{"formula": "Ti2Ni", "sg": "Fd-3m", "observed": "volume 14.94 Å³/atom (diffraction)", "xc": "r²SCAN", "volume [Å³/atom]": 14.8}
{"formula": "Zn2Pd2Ba", "sg": "I4/mmm, tetragonal", "xc": "r²SCAN", "volume [Å³/atom]": 21.2}
{"formula": "CoRhSi", "sg": "P4/nmm", "xc": "r²SCAN", "volume [Å³/atom]": 12.3}
{"formula": "PdNiV", "sg": "Imm2, orthorhombic", "xc": "r²SCAN", "volume [Å³/atom]": 12.8}
{"formula": "LaAu10Zn2", "sg": "Fmmm", "xc": "r²SCAN", "volume [Å³/atom]": 18.6}
{"formula": "Zr3N4", "sg": "R-3m", "observed": "Zr3N4 (I-43d): volume 10.94 Å³/atom (diffraction)", "xc": "AM05", "volume [Å³/atom]": 12.1}
{"formula": "ZnSn2PbTe4", "sg": "Pmm2, orthorhombic", "xc": "r²SCAN", "volume [Å³/atom]": 32.0}
{"formula": "Al3Cu2ZnZrSc2", "sg": "Amm2, orthorhombic", "xc": "r²SCAN", "volume [Å³/atom]": 16.9}
{"formula": "NaBi2TaO6", "sg": "R3", "case": "R3 order with 50% unlike pairs", "xc": "GGA-PBEsol", "volume [Å³/atom]": 14.2}
{"formula": "NbZrCGe", "sg": "P-3m1, trigonal", "xc": "GGA-PBEsol", "volume [Å³/atom]": 15.1}
{"formula": "C30H40Br2O2S2", "sg": "P-1, triclinic", "xc": "r²SCAN+rVV10", "volume [Å³/atom]": 9.2}
{"formula": "Au2PtNi", "sg": "R3m, rhombohedral", "xc": "r²SCAN", "volume [Å³/atom]": 15.5}
{"formula": "ZrSb", "sg": "P63/mmc, hexagonal", "xc": "r²SCAN", "volume [Å³/atom]": 25.6}
{"formula": "TaPtPd4", "sg": "P2/m", "xc": "r²SCAN+rVV10", "volume [Å³/atom]": 15.1}
{"formula": "Mg3Pd2Sn", "sg": "P4/mmm", "xc": "r²SCAN", "volume [Å³/atom]": 18.3}
{"formula": "UHg2Cs2Te4", "sg": "P2/m, monoclinic", "xc": "r²SCAN+rVV10", "volume [Å³/atom]": 38.8}
{"formula": "Sc2CoCrO6", "sg": "R-3", "xc": "GGA-PBEsol", "volume [Å³/atom]": 9.9}
{"formula": "ZnPt2Ba6", "sg": "C2/m, monoclinic", "xc": "r²SCAN", "volume [Å³/atom]": 44.9}
{"formula": "VPtSe4", "sg": "C2/m", "xc": "rev-vdW-DF2", "volume [Å³/atom]": 20.8}
{"formula": "Mg2AgRbSb2", "sg": "P4mm, tetragonal", "xc": "PET-OMAD-S (machine-learned potential)", "volume [Å³/atom]": 30.4}
{"formula": "BiBO3", "sg": "R-3c, rhombohedral", "observed": "BiBO3 (P21/c): volume 13.07 Å³/atom (diffraction)", "xc": "r²SCAN", "volume [Å³/atom]": 13.0}
{"formula": "Hg", "sg": "Cmmm, orthorhombic", "observed": "Hg (P21/c): volume 45.13 Å³/atom (diffraction)", "xc": "r²SCAN", "volume [Å³/atom]": 26.4}
{"formula": "Sn2InPd9", "sg": "P4/mmm, tetragonal", "xc": "r²SCAN", "volume [Å³/atom]": 16.0}
{"formula": "C12O12Ru4S4", "sg": "I-43m, cubic", "case": "P = 4.5 GPa", "xc": "rVV10", "volume [Å³/atom]": 13.8}
{"formula": "GaTi3C", "sg": "Pm-3m, cubic", "xc": "LDA", "volume [Å³/atom]": 13.6}
{"formula": "LaV0.625Y0.375O3", "sg": "Pnma, orthorhombic", "case": "statistically disordered mixed crystal", "xc": "r²SCAN+U", "volume [Å³/atom]": 13.4}
{"formula": "Zr8O3N2", "sg": "C2/m, monoclinic", "xc": "r²SCAN", "volume [Å³/atom]": 14.8}
{"formula": "CdAg3Cl6", "sg": "P21/c, monoclinic", "xc": "r²SCAN", "volume [Å³/atom]": 23.1}
{"formula": "SrY2Sn9", "sg": "P4/mmm", "xc": "r²SCAN", "volume [Å³/atom]": 26.7}
{"formula": "TiTa4CN4", "sg": "P3m1, trigonal", "xc": "GGA-PBEsol", "volume [Å³/atom]": 10.6}
{"formula": "Ni7Sr8H24", "sg": "Pm-3m, cubic", "xc": "r²SCAN", "volume [Å³/atom]": 10.2}
{"formula": "RuAu2F8", "sg": "P-1, triclinic", "xc": "r²SCAN+rVV10", "volume [Å³/atom]": 14.3}